Sr2MnMoO6 [I4/m] by r2SCAN+U and HSE06 -> highest polar longitudinal optical phonon frequency 778 cm-1
Ti2Rh5Au [Pbam] by r²SCAN -> spectral reflectance R(λ) at 450 nm 70 %, spectral reflectance R(λ) at 550 nm 63 %, spectral reflectance R(λ) at 633 nm 64 %, spectral reflectance R(λ) at 650 nm 65 %
CrFeIr2 [Pmmm], +2% biaxial strain in the (001) plane by DFT-LDA -> DOS near E_F (about ±0.2 eV) 1.121 states/eV per atom, average band velocity magnitude at E_F 3.351 10⁵ m/s, spin polarisation in the vicinity of the Fermi level 4.79 %, max. atomic spin moment m_s 1.875 Bohr magnetons, μ_orb of the most magnetic element 0.082 Bohr magnetons, strain energy E_s 21.05 meV per atom
YCrMoO6 [P-31c] by r2SCAN+U shifted to the HSE06 gap -> threshold energy for direct absorption of 1 per micrometer 2.98 eV, theoretical offset of the absorption onset above the band gap 0.27 eV, threshold energy for direct absorption of 10 per micrometer 3.06 eV, 589 nm absorption coefficient due to k-conserving transitions 0.00 per μm, ideal solar cell efficiency η (thickness L = 0.5 μm, direct absorption) 4.4 %
FeRh2Pt [Pmm2] by r²SCAN -> real part of the dielectric function at 633 nm -18, ε_2 at 633 nm 39
Fr2ScAgCl6 [I4/mmm], S substituting for Cl, 1 in 18 by EV93 -> net magnetic moment of the simulation cell (spin only) 1.007 Bohr magnetons, max. atomic spin moment m_s 0.474 Bohr magnetons
trilithium vanadate (Li3VO4) [I-43m] by TASK -> theoretical energy band gap 3.25 eV [lab value: Li3VO4 (Pmn21): optical gap 3.87 eV (single crystal, UV-visible transmission edge)]
K3Se2S [P-62m] by r2SCAN+rVV10 -> V/N 32.4 Å3/atom